crystal & space group & system & observed & method & remark & result \\
\hline
orthorhombic CaPb$_{3}$S$_{4}$ (calcium lead sulfide) & Cmmm & - & - & r²SCAN+rVV10 shifted to the HSE06 gap & - & calculated E$_{onset}$ − E$_{g}$ 0.33 eV; direct absorption onset at α = 10 μm⁻¹ 2.34 eV; linear absorption coefficient (direct transitions, 589 nm) 6.6 per μm; ideal solar cell efficiency for a 0.5 μm thick absorber with direct absorption only 24.8 % \\
Au(110)/SnO$_{2}$(100) stack, lattice match 2 & - & - & - & r²SCAN+rVV10 & this method failed a lab check: work of separation & ideal work of separation (W$_{sep}$) 0.936 J/m2 \\
Heusler Co$_{2}$FeGe & Fm-3m & uniaxial [110] strain of -1.2% & - & PBEsol & - & minimum optical phonon frequency ω$_{min}$ at the Γ point (imaginary modes negative) 197.4 cm-1 \\
aluminum nitride & - & substitutional iron impurity at the aluminum site (FeAl) & - & r²SCAN with HSE06 band edges & - & emission FWHM at 300 K for hole capture in charge state -1 0.56 eV \\
tetragonal Hf$_{2}$Tb$_{2}$O$_{5}$S$_{2}$ & I4/mmm & - & - & r2SCAN & 4f levels left out & E above hull 11 meV/atom; ρ$_{calc}$ 7.49 g/cm3; formation enthalpy with spin-orbit coupling -3.401 eV/atom \\
tetragonal SrTiN$_{2}$ (strontium titanium nitride) & P4/nmm & antisite titanium on the strontium sublattice (TiSr) & - & r²SCAN with HSE06 band edges & further charges may be stable & ZPL energy for hole capture by the +1 charge state 1.61 eV; lattice relaxation energy for hole capture by the +1 charge state 0.65 eV; ⟨ħω⟩ (h⁺ capture, initial q = +1) 65 meV; free-to-bound emission peak (radiative hole capture, initial q = +1) 0.96 eV; emission FWHM at 300 K for hole capture in charge state +1 0.52 eV \\
tetragonal AgIn$_{2}$BiS$_{2}$ (silver indium bismuth sulfide) & I-4m2 & - & - & PET-MAD-S 1.6 (machine-learned potential) & without LO-TO splitting & highest Γ-point phonon frequency 270 cm-1 \\
trigonal CdScInCl$_{6}$ (cadmium scandium indium chloride) & P312 & - & - & r²SCAN+rVV10 & - & formation enthalpy -1.79 eV/atom \\
hexagonal indium monotelluride & P-6m2 & - & - & r²SCAN+rVV10 shifted to the HSE06 gap & - & ordinary index n$_{o}$ at 589 nm (E ⊥ c) 3.45; real part of the refractive index for E ∥ c at 589 nm 3.53 \\
cubic PtCuZnGa intermetallic & F-43m & - & - & r2SCAN & - & ε$_{2}$^inter(3 eV) 11; ε$_{2}$^inter(5 eV) 6.9 \\
monoclinic ordered GeS$_{1.5}$Te$_{0.5}$ & Pm & - & - & r²SCAN+D3(BJ) & - & minimum optical phonon frequency ω$_{min}$ at the Γ point (imaginary modes negative) 77.52 cm-1 \\
tetragonal BaAg$_{2}$SnAs (barium silver tin arsenide) & I4mm & - & - & r²SCAN+rVV10 & - & unscreened Drude plasma frequency ħω_p 4.00 eV; minimum Drude plasma frequency over polarization directions 3.48 eV; lowest plasmon excitation energy 11.42 eV; fraction of incident sunlight absorbed by an opaque specimen 54 %; visible transmittance T$_{vis}$ at a film thickness of 10 nm 36 %; energy width ΔE of the hyperbolic window 0.23 eV \\
trigonal H$_{2}$P$_{2}$ZrO$_{6}$ & P-3 & - & H2P2ZrO6 (P-3m1): volume = 12.89 Å³/atom (diffraction) & rVV10 & - & V/N 12.6 Å³/atom \\
hexagonal Zr$_{2}$InN (zirconium indium nitride) & P6$_{3}$/mmc & - & - & anisotropic Eliashberg theory in r²SCAN & - & superconducting transition temperature from anisotropic Eliashberg theory with the r2SCAN functional 0.6 K \\
monolayer ZrNCl on Al(110) & - & - & - & r²SCAN+rVV10 & - & work per unit area to rigidly separate the interface 0.290 J/m2; interface distance d 3.218 Å; WF of the contact 4.010 eV; VL shift on addition of the two-dimensional layer 0.717 eV \\
tetragonal LaZrSn intermetallic & I4/mmm & - & - & r2SCAN & metallic, and in good metals electrons carry most of the heat & B/G 1.76; longitudinal sound velocity v$_{L}$ 4.21 km/s; shear sound velocity 2.39 km/s; mean sound speed 2.66 km/s; characteristic Debye temperature Θ 257 K; κ$_{L}$,min 0.53 W m-1 K-1 \\
Cu4PbP10 & R3m & - & - & r2SCAN & - & m$_{n}$* parallel to the (001) plane 0.26 mₑ; m$_{e}$*[001] 0.23 mₑ \\
monoclinic SnCdCu$_{2}$SeS$_{3}$ & Cm & - & - & HSE06+D3 & - & V/N 21.3 Å³/atom \\
δ-YH2 & Fm-3m & - & - & HISS & - & density of states N(E) averaged over approximately E$_{F}$ ± 0.4 eV 0.180 states/eV per atom \\
M-YTaO4 & C2/c & - & formation enthalpy = -2067 kJ/mol, or -3.571 eV/atom (powder, 298 K, oxide melt solution calorimetry) & LDA & doubtful: it includes the strain energy of another functional's geometry & formation enthalpy -3.65 eV/atom \\
rhombohedral Li$_{3}$CaCrN$_{3}$ (lithium calcium chromium nitride) & R-3 & - & - & r2SCAN & - & energy separation to the next valence band of the same spin 0.00 eV \\
monoclinic Mo$_{6}$Fe$_{3}$RhN$_{2}$ (molybdenum iron rhodium nitride) & P2$_{1}$ & - & - & r2SCAN & - & magnetization M 0.67 Bohr magnetons per atom \\
tetragonal BeCu$_{2}$SiSe$_{4}$ & I-42m & substitutional aluminum impurity at the beryllium site (AlBe), defect formation energy minimized over growth conditions & - & r²SCAN with HSE06 band edges & - & formation energy (charge +1, Fermi level at VBM) -0.03 eV; formation energy (charge 0, Fermi level at VBM) 1.62 eV; formation energy (charge -1, Fermi level at VBM) 3.42 eV \\
orthorhombic MgTeO$_{4}$ & Pnc2 & - & - & r2SCAN & - & calculated direct gap E$_{g}$^dir 2.20 eV; bandgap calculated with spin–orbit coupling (SOC) 2.21 eV \\
trigonal ordered Mg$_{0.25}$Cd$_{0.5}$Hg$_{0.25}$S & P3m1 & - & - & PBEsol & - & formation enthalpy -0.70 eV/atom \\
orthorhombic BaIn$_{2}$Te$_{4}$ (barium indium telluride) & Cccm & mobile holes (h⁺) & - & r²SCAN + spin-orbit coupling & The undoped crystal's own electrons and holes change the coefficient by 10 μV/K or more up to 10¹⁸ per cm³ at 900 K, and the second set's often at heavier doping and lower temperature too. Those values hang on the gap, and on giving electrons and holes the same relaxation time. r2SCAN usually makes a gap too narrow. HSE06 gives these bands a gap of 1.40 eV & absolute Seebeck coefficient S(T = 600 K) at doping level N = 1e+18 cm⁻³ 639 uV/K; absolute Seebeck coefficient S(T = 600 K) at doping level N = 1e+19 cm⁻³ 441 uV/K; absolute Seebeck coefficient S(T = 600 K) at doping level N = 1e+20 cm⁻³ 247 uV/K; absolute Seebeck coefficient S(T = 600 K) at doping level N = 1e+21 cm⁻³ 83 uV/K \\
monoclinic InSiSe$_{3}$ & C2/m & - & - & r²SCAN+rVV10 shifted to the HSE06 gap & - & n (λ = 589 nm, E at 18° to c) 3.13; refractive index along the b axis at 589 nm 3.19; refractive index at 589 nm in a direction 16° from the a axis 3.32 \\
monoclinic C$_{6}$H$_{4}$B$_{2}$Cl$_{6}$N$_{2}$Se & C2/c & - & - & r²SCAN+rVV10 shifted to the HSE06 gap & - & long-wavelength index of refraction 1.94; electronic dielectric constant 3.75; optical constant n at 589 nm 2.11; double refraction at long wavelengths 0.457; double refraction for 589 nm light 0.697; direct absorption onset at α = 1 μm⁻¹ 2.63 eV \\
orthorhombic La$_{6}$IrPd$_{5}$ intermetallic & Immm & - & - & r2SCAN & - & V/N 24.4 Å³/atom \\
amorphous Hf54Ta25La21 oxide & - & - & - & r²SCAN+rVV10 & a learned potential made the glass & average Z*(Hf) 5.02 e; average Z*(La) 4.35 e; average Z*(O) -2.50 e; average Z*(Ta) 5.65 e \\
olivine-type magnesium thioaluminate & - & - & - & r2SCAN & - & first-order pressure coefficient of the electronic gap -15.6 meV/GPa; calculated band-gap deformation potential dE_g/d ln V 1.10 eV; calculated hydrostatic deformation potential of the lowest direct gap (dE/d ln V) 1.05 eV; bulk modulus 70.4 GPa \\
tetragonal ScPdIn$_{2}$ intermetallic & P4/mmm & - & - & r2SCAN & - & V/N 19.8 Å³/atom \\